First-principles data

We ran r2SCAN+U on La₂ZnNiO₆ (R3̄) and found that its volume per atom is 11.5 Å3/atom.
When Ba₂Zn (I4/mmm) is calculated with DFT (r2SCAN), the volume per atom is 43.7 Å3/atom.
When SrLaMg2 (Fm-3m) is calculated with DFT-PBE, the volume per atom is 33.8 Å3/atom.
When BaMg₉Ge₂ (P6/mmm) is calculated with DFT (r2SCAN), the volume per atom is 25.3 Å3/atom.
We ran PET-OMAD-S (machine-learned potential) on Cd2SeTe (R3m) (at 3 GPa) and found that its volume per atom is 29.4 Å3/atom.
We ran r2SCAN+rVV10 on CaGa₂P₂ (P6₃/mmc) and found that its volume per atom is 20.7 Å3/atom.
When Ba₂NH (R3̄m) is calculated with hybrid DFT (HSE06), the volume per atom is 24.0 Å3/atom. Experiment gives it a volume of 23.97 Å³/atom (293 K, diffraction).
When CoTe (P6₃/mmc) is calculated with DFT-PBE, the volume per atom is 17.5 Å3/atom.
When TaSeS (P63mc) is calculated with vdW-DF3-opt2, the volume per atom is 20.2 Å3/atom.
When Sr₂ScAsO₆ (I4/m) is calculated with DFT-PBEsol, the volume per atom is 11.8 Å3/atom.
When ordered Cd₀.₅Hg₀.₅S (P3m1) (at 4 GPa) is calculated with Stillinger-Weber (force field), the volume per atom is 23.6 Å3/atom.
We ran DFT (r2SCAN) on YPt2Be2 (Fddd) and found that its volume per atom is 16.1 Å3/atom.